{"compound": "Ca2PbI6", "space_group": "P-31m", "method": "vdW-DF3-opt1", "computed Eg (direct) [eV]": 3.288}
{"compound": "beta-TaNO", "space_group": "P21/c", "system": "at 20 GPa", "method": "LDA", "computed Eg (direct) [eV]": 1.930, "observed": "TaNO (P21/c) at ambient pressure: smallest direct gap 2.67 eV (powder, optical)"}
{"compound": "trigonal Ga5 In3 N8", "space_group": "P3m1, #156", "method": "evGW0@PBEsol", "computed Eg (direct) [eV]": 1.145}
{"compound": "rhombohedral Mg3 S5 Zn2", "space_group": "R-3m, #166", "method": "HSE06", "computed Eg (direct) [eV]": 2.942}
{"compound": "PbMgSe2", "space_group": "R3m", "method": "HSE06", "computed Eg (direct) [eV]": 2.531}
{"compound": "zinc-blende AlAs", "space_group": "F-43m", "system": "+1.2% shear strain between [001] and [110]", "method": "HSE06", "computed Eg (direct) [eV]": 2.832, "observed": "unstrained AlAs (zincblende, F-43m): smallest direct gap 2.95 eV (300 K)"}
{"compound": "monoclinic potassium dititanate", "space_group": "C2/m, #12", "method": "LDA", "computed Eg (direct) [eV]": 3.256}
{"compound": "orthorhombic Au1 Cs1 Hg1 Te2", "space_group": "Cmme, #67", "method": "r2SCANh", "computed Eg (direct) [eV]": 1.835}
{"compound": "tetragonal Sn1 Sr4 Te5", "space_group": "I4/mmm, #139", "system": "+0.75% [001] uniaxial strain", "method": "DD-RSH-CAM", "computed Eg (direct) [eV]": 1.206}
{"compound": "monoclinic Ga1 N3 Si1 Sn1", "space_group": "Cc, #9", "method": "LDA", "computed Eg (direct) [eV]": 2.153}
{"compound": "monoclinic As4 B1 Cs6 Ga1", "space_group": "C2, #5", "method": "M08-SO", "computed Eg (direct) [eV]": 2.986}
{"compound": "trigonal Bi1 F1 Te1", "space_group": "P3m1, #156", "system": "+0.8% [11-20] uniaxial strain", "method": "HLE16", "computed Eg (direct) [eV]": 1.702}
{"compound": "orthorhombic Al4 As1 Ga1 Sb4", "space_group": "Imm2, #44", "method": "DD-r2SCANH", "computed Eg (direct) [eV]": 1.427}
{"compound": "orthorhombic In1 N4 Sc1 Y2", "space_group": "Cmmm, #65", "system": "under 7.5 GPa pressure", "method": "DD-RSH-CAM", "computed Eg (direct) [eV]": 1.894}
{"compound": "monoclinic As1 Au1 K1 Rb1", "space_group": "P2₁/m, #11", "method": "optB86b-vdW", "computed Eg (direct) [eV]": 0.990}
{"compound": "Ba2NaAuO4", "space_group": "P4/mmm", "method": "HSE06", "computed Eg (direct) [eV]": 3.057, "directional harmonic mean hole mass ⟨1/mh*⟩⁻¹ [mₑ]": 1.214, "Hill shear modulus [GPa]": 45.50, "VRH Young's modulus [GPa]": 115.3, "Hill-averaged Poisson ratio": 0.267, "vL (polycrystal) [km/s]": 4.543}